DFT results

[r²SCAN] Sc₃NiN in Cmcm, no. 63: nickel site moment = 0.05 μ_B
[r2SCAN+U] UB₄O₈ in C2/c, no. 15: uranium site moment = 1.74 μ_B
[r²SCAN] GdCuW2O8 in P-1: gadolinium site moment = 6.86 μ_B
[r2SCAN+U] Li₂CrP₂O₇ in P2₁, no. 4: chromium site moment = 3.10 μ_B
[r2SCAN+rVV10] CuMnIn₂Te₄ in I4̄2m, no. 121: manganese site moment = 4.19 μ_B, indium site moment = -0.04 μ_B
[r²SCAN] TiMn5Al4 in P4/mmm: titanium site moment = -1.06 μ_B
[r²SCAN] cubic Laves phase GdPt₂: gadolinium site moment = 7.11 μ_B, platinum site moment = -0.06 μ_B
[r2SCAN+U] MgMnV₂O₆ in C2/c, no. 15: manganese site moment = 4.11 μ_B, vanadium site moment = 0.84 μ_B
[r²SCAN] CeCuOS in P4/nmm, no. 129: cerium site moment = 0.92 μ_B
[r2SCAN+rVV10] AmCl₃·6H₂O in P2/c, no. 13: americium site moment = 5.53 μ_B
[r²SCAN] Hf₂V₃Fe in R3̄m, no. 166: hafnium site moment = 0.05 μ_B, vanadium site moment = 0.52 μ_B, iron site moment = -1.60 μ_B
[r²SCAN] Ni₁₄GaAl in P4/mmm, no. 123: aluminum site moment = -0.04 μ_B
[r2SCAN+rVV10] Eu₂GeI₆ in P3̄1m, no. 162: europium site moment = 6.92 μ_B
[r2SCAN+U] RbNa₂PuI₆ in R3, no. 146: plutonium site moment = 4.93 μ_B
[r²SCAN] CoPt in R3̄m, no. 166: cobalt site moment = 2.10 μ_B, platinum site moment = 0.25 μ_B; vs observed: CoPt (P4/mmm): ordered moment = 1.7 μB (for Co, on a powder), ordered moment = 0.3 μB (for Pt)
[r²SCAN] CoPt5 in Cmmm: cobalt site moment = 2.32 μ_B